Calculated properties

With r²SCAN+rVV10, we obtain for tetragonal CaAl2Cl8 (space group I41/acd, no. 142) a volume of 28 Å³ per atom.

Calculations on Te (space group P3121) with r2SCAN yield a volume of 36 Å³ per atom. In the lab, Te (P3121) shows a volume of 33.99 Å³/atom (diffraction).

With r²SCAN+rVV10, we obtain for monoclinic CaCl2F2 (space group C2/m, no. 12) a volume of 19 Å³ per atom.

With revTPSS, we obtain for fluorite-type strontium chloride a volume of 29 Å³ per atom. Experimentally, it has a volume of 28.30 Å³/atom (diffraction).

Calculations on monoclinic CaAl2SiO6 (space group P2/c, no. 13) with r2SCAN yield a volume of 11 Å³ per atom.

With PBEsol, we obtain for tetragonal NaMgSb (space group P4/nmm, no. 129) a volume of 27 Å³ per atom. Measurements on it find a volume of 27.57 Å³/atom (diffraction).

Calculations on tetragonal Zr2AgGa (space group P4/mmm, no. 123) with r²SCAN+rVV10 yield a volume of 19 Å³ per atom.

Calculations on tetragonal CrPt6Sn (space group P4/mmm, no. 123) with r2SCAN yield a volume of 16 Å³ per atom.

Calculations on hexagonal lanthanum antimonide (space group P63/mmc, no. 194) with PBEsol yield a volume of 42 Å³ per atom. Measurements on LaSb (Fm-3m) find a volume of 33.93 Å³/atom (diffraction).

Calculations on orthorhombic carbon diselenide (space group Cmce, no. 64) with r²SCAN+D3(BJ) (remark: doubtful: two programs disagree under rVV10) yield a volume of 29 Å³ per atom.

With r²SCAN+D3(BJ), we obtain for InSiTe3 (space group R-3) a volume of 31 Å³ per atom.

Calculations on trigonal Ga3BN3As (space group P3m1, no. 156) with r²SCAN+SOC yield a volume of 13 Å³ per atom.